Task: estimate the r2SCAN meta-GGA result for trigonal Mn4Zn2CN [P-3m1].
Answer: modulus of rigidity (G) 90.3 GPa, Young's modulus of elasticity 214 GPa, Poisson's ratio σ 0.19, ρ$_{calc}$ 6.75 g/cm³, incompressibility K 115 GPa and universal anisotropic index 0.03

Q: What does r2SCAN meta-GGA give for CrMnCoSi [F-43m]?
A: The modulus of rigidity (G) is 93.9 GPa, the Young's modulus of elasticity is 232 GPa, the Poisson's ratio σ is 0.23, the ρ$_{calc}$ is 6.88 g/cm³, the incompressibility K is 145 GPa and the universal anisotropic index is 1.4.

Task: estimate the r2SCAN+U result for AsFeO$_5$Zn [P2$_1$2$_1$2$_1$].
Answer: modulus of rigidity (G) 43.3 GPa, Young's modulus of elasticity 108 GPa, Poisson's ratio σ 0.24, ρ$_{calc}$ 4.50 g/cm³, incompressibility K 64.4 GPa and universal anisotropic index 0.52

Task: estimate the r2SCAN+rVV10 result for As$_4$CaGa$_2$Sn [I$\bar{4}$2m].
Answer: modulus of rigidity (G) 13 GPa and Young's modulus of elasticity 37 GPa

Measurements on Hf3Ni2Si3 (Cmcm) find a density of 9.97 g/cm³ (orthorhombic, X-ray density, X-ray diffraction).
Q: What does r2SCAN meta-GGA give for Hf$_3$Ni$_2$Si$_3$ [Cmcm]?
A: The modulus of rigidity (G) is 102 GPa, the Young's modulus of elasticity is 257 GPa, the Poisson's ratio σ is 0.26, the ρ$_{calc}$ is 10.2 g/cm³, the incompressibility K is 180 GPa and the universal anisotropic index is 0.32.

Q: What does r2SCAN meta-GGA give for Au$_2$La$_3$Zn [P4/mmm]?
A: The modulus of rigidity (G) is 22.6 GPa, the Young's modulus of elasticity is 60.6 GPa, the Poisson's ratio σ is 0.34, the ρ$_{calc}$ is 9.09 g/cm³, the incompressibility K is 62.1 GPa and the universal anisotropic index is 0.06.

Task: estimate the r2SCAN+rVV10 result for SbY$_2$ [P4/nmm].
Answer: modulus of rigidity (G) 40.9 GPa, Young's modulus of elasticity 102 GPa, Poisson's ratio σ 0.24, ρ$_{calc}$ 5.91 g/cm³, incompressibility K 66.0 GPa and universal anisotropic index 0.28

Q: What does r2SCAN meta-GGA give for AuPd$_6$Ta [P4/mmm]?
A: The modulus of rigidity (G) is 70.7 GPa, the Young's modulus of elasticity is 189 GPa, the Poisson's ratio σ is 0.34, the ρ$_{calc}$ is 13.7 g/cm³, the incompressibility K is 192 GPa and the universal anisotropic index is 0.70.

Experiment gives SeS (phase not stated) a density of 3.056 g/cm³ (273 K).
Q: What does r2SCAN+rVV10 give for selenium monosulfide [C2]?
A: The modulus of rigidity (G) is 6.4 GPa, the Young's modulus of elasticity is 16.0 GPa, the Poisson's ratio σ is 0.25, the ρ$_{calc}$ is 3.39 g/cm³, the incompressibility K is 10.9 GPa and the universal anisotropic index is 4.3.

Task: estimate the r2SCAN+U result for Mg$_{15}$Mo$_4$O$_{21}$ [P6$_3$/mcm].
Answer: modulus of rigidity (G) 116 GPa and Young's modulus of elasticity 276 GPa

Task: estimate the r2SCAN meta-GGA result for F$_8$Zn$_2$Zr [C2/m].
Answer: modulus of rigidity (G) 25.6 GPa, Young's modulus of elasticity 68.7 GPa, Poisson's ratio σ 0.34, ρ$_{calc}$ 4.45 g/cm³, incompressibility K 66.0 GPa and universal anisotropic index 2.5

Task: estimate the r2SCAN meta-GGA result for TbSbTe [Pnma].
Answer: modulus of rigidity (G) 37 GPa and Young's modulus of elasticity 93 GPa

Q: What does r2SCAN meta-GGA give for BaYPd2 [P4/mmm]?
A: The modulus of rigidity (G) is 21.8 GPa, the Young's modulus of elasticity is 58.0 GPa, the Poisson's ratio σ is 0.33, the ρ$_{calc}$ is 7.31 g/cm³, the incompressibility K is 56.8 GPa and the universal anisotropic index is 0.56.

Task: estimate the r2SCAN meta-GGA result for AuYb [Pm$\bar{3}$m].
Answer: modulus of rigidity (G) 28.9 GPa, Young's modulus of elasticity 76.8 GPa, Poisson's ratio σ 0.33, ρ$_{calc}$ 13.6 g/cm³, incompressibility K 74.0 GPa and universal anisotropic index 0.24

Task: estimate the r2SCAN meta-GGA result for Ir$_6$MnMo [P4/mmm].
Answer: modulus of rigidity (G) 208 GPa, Young's modulus of elasticity 513 GPa, Poisson's ratio σ 0.24, ρ$_{calc}$ 19 g/cm³, incompressibility K 324 GPa and universal anisotropic index 0.37

Q: What does r2SCAN+rVV10 give for silicon(IV) sulfide [P4$_2$/nmc]?
A: The modulus of rigidity (G) is 23 GPa and the Young's modulus of elasticity is 56 GPa.

Q: What does r2SCAN meta-GGA give for B$_2$C$_3$Hf$_2$Ta$_2$ [P$\bar{3}$m1]?
A: The modulus of rigidity (G) is 228.1 GPa and the Young's modulus of elasticity is 541 GPa.

Q: What does r2SCAN meta-GGA give for CuFeHfZr [F$\bar{4}$3m]?
A: The modulus of rigidity (G) is 47.2 GPa, the Young's modulus of elasticity is 127 GPa, the Poisson's ratio σ is 0.34, the ρ$_{calc}$ is 9.74 g/cm³, the incompressibility K is 133 GPa and the universal anisotropic index is 0.01.

Q: What does r2SCAN+rVV10 give for F$_2$OSn$_2$ [C2/m]?
A: The modulus of rigidity (G) is 16 GPa and the Young's modulus of elasticity is 39 GPa.

Q: What does r2SCAN meta-GGA give for Rh$_2$Sn [Pnma]?
A: The modulus of rigidity (G) is 67.3 GPa, the Young's modulus of elasticity is 181 GPa, the Poisson's ratio σ is 0.35, the ρ$_{calc}$ is 11.4 g/cm³, the incompressibility K is 197 GPa and the universal anisotropic index is 0.23.

Task: estimate the r2SCAN meta-GGA result for C$_3$Cr$_2$LaY [Cm].
Answer: modulus of rigidity (G) 58.9 GPa, Young's modulus of elasticity 154 GPa, Poisson's ratio σ 0.31, ρ$_{calc}$ 6.05 g/cm³, incompressibility K 132 GPa and universal anisotropic index 0.91

Task: estimate the r2SCAN meta-GGA result for CuMoPt$_2$ [P4/mmm].
Answer: modulus of rigidity (G) 115 GPa, Young's modulus of elasticity 298 GPa, Poisson's ratio σ 0.30, ρ$_{calc}$ 16 g/cm³, incompressibility K 245 GPa and universal anisotropic index 0.43

In the lab, O12P3RbTi2 (R-3c) shows a bulk modulus of 104 GPa (R-3c, single crystal, high-pressure single-crystal XRD).
Q: What does r2SCAN meta-GGA give for NASICON-type O$_{12}$P$_3$RbTi$_2$?
A: The modulus of rigidity (G) is 62.2 GPa, the Young's modulus of elasticity is 160 GPa, the Poisson's ratio σ is 0.29, the ρ$_{calc}$ is 3.26 g/cm³, the incompressibility K is 124 GPa and the universal anisotropic index is 0.58.

Q: What does r2SCAN meta-GGA give for BaCa$_2$Rh [Cmcm]?
A: The modulus of rigidity (G) is 12.2 GPa, the Young's modulus of elasticity is 30.7 GPa, the Poisson's ratio σ is 0.26, the ρ$_{calc}$ is 3.89 g/cm³, the incompressibility K is 19.7 GPa and the universal anisotropic index is 0.61.

Q: What does r2SCAN+rVV10 give for AgCs [Fm$\bar{3}$m]?
A: The modulus of rigidity (G) is 3 GPa and the Young's modulus of elasticity is 8 GPa.

Q: What does r2SCAN+rVV10 give for BaAg2VSe3S [P1]?
A: The modulus of rigidity (G) is 15.0 GPa, the Young's modulus of elasticity is 40.1 GPa, the Poisson's ratio σ is 0.34, the ρ$_{calc}$ is 5.56 g/cm³, the incompressibility K is 39.8 GPa and the universal anisotropic index is 0.55.

Task: estimate the r2SCAN meta-GGA result for MgPd$_5$Te [P4/mmm].
Answer: modulus of rigidity (G) 49.6 GPa, Young's modulus of elasticity 133 GPa, Poisson's ratio σ 0.34, ρ$_{calc}$ 9.56 g/cm³, incompressibility K 135 GPa and universal anisotropic index 0.78

Task: estimate the r2SCAN meta-GGA result for HfN$_4$Sr$_4$ [P$\bar{1}$].
Answer: modulus of rigidity (G) 34.4 GPa, Young's modulus of elasticity 89.8 GPa, Poisson's ratio σ 0.30, ρ$_{calc}$ 5.53 g/cm³, incompressibility K 75.0 GPa and universal anisotropic index 0.73

Q: What does r2SCAN meta-GGA give for AuIrLa$_2$Pd [P4/nmm]?
A: The modulus of rigidity (G) is 30.4 GPa, the Young's modulus of elasticity is 81.9 GPa, the Poisson's ratio σ is 0.34, the ρ$_{calc}$ is 10.6 g/cm³, the incompressibility K is 87.8 GPa and the universal anisotropic index is 0.42.

Q: What does r2SCAN meta-GGA give for Ag$_2$Ca$_2$Sr [P4/mbm]?
A: The modulus of rigidity (G) is 10.9 GPa, the Young's modulus of elasticity is 29.1 GPa, the Poisson's ratio σ is 0.34, the ρ$_{calc}$ is 4.16 g/cm³, the incompressibility K is 30.0 GPa and the universal anisotropic index is 0.57.

Task: estimate the r2SCAN+U result for Fe$_3$Ni$_2$O$_{24}$P$_6$V [R3].
Answer: modulus of rigidity (G) 61.0 GPa, Young's modulus of elasticity 161 GPa, Poisson's ratio σ 0.31, ρ$_{calc}$ 3.53 g/cm³, incompressibility K 143 GPa and universal anisotropic index 0.12

When BiPO4 (P3121) is measured, the density is 5.534 g/cm³ (ximengite, X-ray). When BiPO4 (P21/c) is measured, the bulk modulus is 117 GPa (high-pressure powder X-ray diffraction).
Q: What does r2SCAN meta-GGA give for hexagonal BiPO4 [P3121]?
A: The modulus of rigidity (G) is 42.2 GPa, the Young's modulus of elasticity is 104 GPa, the Poisson's ratio σ is 0.23, the ρ$_{calc}$ is 5.51 g/cm³, the incompressibility K is 62.9 GPa and the universal anisotropic index is 0.52.